Simulation summary

Formula  Symmetry  System  Functional  Remark  Result  experiment
SrLa₅Se₆  No. 12  -  r²SCAN+rVV10  -  perceptual lightness L* 55; a* (CIELAB colour) -11; b* (CIELAB color) 25; CIE 1976 a,b chroma 27  -
MgCdSeS  No. 160  (112̄0) face, MgCdSeS-terminated, with MgCdSeS beneath  r²SCAN+rVV10  -  γ_surf 0.6 J m-2  -
Nb3Cu2N  P4132  -  r²SCAN  -  shortest Nb–N bond length 2.15 Å; nearest-neighbour spacing d(Cu–Cu) 2.54 Å  -
C16H28Cl2N4PdS2  P-1  -  r²SCAN+rVV10  -  mean net atomic charge of N from Bader analysis -1.34 e; mean net atomic charge of H from Bader analysis 0.06 e; mean net atomic charge of Pd from Bader analysis 0.58 e; mean net atomic charge of C from Bader analysis 0.27 e; mean net atomic charge of S from Bader analysis -0.06 e; mean net atomic charge of Cl from Bader analysis -0.58 e  -
C₁₉H₁₁Cl₂MnN₃  No. 2  -  r²SCAN+rVV10  -  width of the fully spin-polarized energy window below the VBM 1.09 eV; E_CBM(opposite spin) − E_CBM 0.09 eV  -
Ac3WO7  Cmcm  -  r²SCAN+U  -  magnetic moment 0.0 μB per atom  -
In₃P₂As  No. 25  -  WC  doubtful: it includes the strain energy of another functional's geometry  heat of formation -0.2 eV/atom  -
BaNp2F8  C2/m  -  r²SCAN+U  -  F 2p electron count per atom (filled states) 5.5; F 2p-band center vs. VBM (occupied states) -5.74 eV  -
La₃YSb₄  No. 65  -  r²SCAN+rVV10  -  heat of formation -1.5 eV/atom  -
ZrFe₂P₂  No. 164  -  r²SCAN  -  interband part of Im ε(ω) at a photon energy of 0.5 eV 53; interband part of Im ε(ω) at a photon energy of 0.75 eV 38; interband part of Im ε(ω) at a photon energy of 1 eV 30; interband part of Im ε(ω) at a photon energy of 1.25 eV 26; interband part of Im ε(ω) at a photon energy of 1.5 eV 25; interband part of Im ε(ω) at a photon energy of 2 eV 15  -
Al₂TeSe₂  No. 109  -  HSE06 with spin-orbit coupling  -  E_inv (HSE06, negative for inverted bands) 3.08 eV; HSE06+SOC band gap 3.00 eV  -
CsCN3  P-1  -  HSE06, of the electrons alone, at long wavelengths  -  optical birefringence 0.234; refractive index (RI) 1.498  -
lanthanum oxide bromide  No. 129  at 1 GPa  HSE  -  calculated bandgap energy 5.3 eV  LaOBr (P4/nmm) at ambient pressure: optical gap 5.35 eV (powder, diffuse reflectance edge)
Si2ON2  Cmc21  Si on N's site  r²SCAN with HSE06 band edges  further charges may be stable  zero-phonon line (ZPL) for electron capture at q = 0 3.45 eV; E_rel (e⁻ capture at q = 0) 1.04 eV; avg. phonon energy (e⁻ capture at q = 0) 71 meV; lower bound on the HR factor for electron capture at charge 0 14.7; PL peak position for radiative electron capture by the 0 charge state 2.41 eV  -
Na3Mg2CoO6  C2/m  -  r²SCAN+U  -  splitting between the top valence band and the next same-spin band 0.00 eV  -
CaCo2Ga3  Cmcm  -  r²SCAN  -  u_rms(Ga) along a at 298 K 0.093 Å; root mean square displacement (RMSD) of Ga along the crystallographic b axis at 298 K 0.087 Å; Ga c-axis RMS displacement at 298 K 0.080 Å  -
CaAu  No. 63  -  r²SCAN  -  perceptual lightness L* 73; a* (CIELAB colour) 14; b* (CIELAB color) 6; CIE 1976 a,b chroma 15  -
TaNb2Ru5B2  P4/mbm  -  r²SCAN  -  density of states at the Fermi energy including spin-orbit interaction 0.19 per eV per atom; cohesive energy with SOC 6.87 eV/atom  -
La₃Zn₂In  No. 123  -  r²SCAN  -  zinc electric field gradient (Vzz) 0.55 ×10²¹ V/m²; asymmetry parameter of the electric field gradient at Zn 0.00; abs(CQ) for Zn 1.61 MHz; highest-frequency Zn NQR line 0.483 MHz; indium electric field gradient (Vzz) -8.78 ×10²¹ V/m²; asymmetry parameter of the electric field gradient at In 0.00  -
B₆N₆H₁₀  No. 15  -  r²SCAN+rVV10 shifted to the HSE06 gap  -  n at 589 nm along the indicatrix axis 60° from the crystallographic c axis 1.52; 589 nm refractive index along an indicatrix axis inclined at 26° to a 1.73; refractive index n along [010] at λ = 589 nm 1.76  -
Sr(SeH)I  No. 186  -  HSE  -  calculated bandgap energy 4.4 eV  -
Y₂VCoSi₂C  No. 8  -  r²SCAN  -  density of electronic states at εF 0.46 per eV per atom  -
Y₂Mn₃Ge₅  No. 72  -  r²SCAN  -  maximum spin moment within an atomic sphere 3.35 μ_B; relative energy of the lowest-lying non-altermagnetic spin structure (lowest altermagnet taken as zero) -35 meV per magnetic atom  -
DyBiO4  I41/a  -  HSE  4f levels left out  calculated direct gap Eg^dir 2.67 eV  -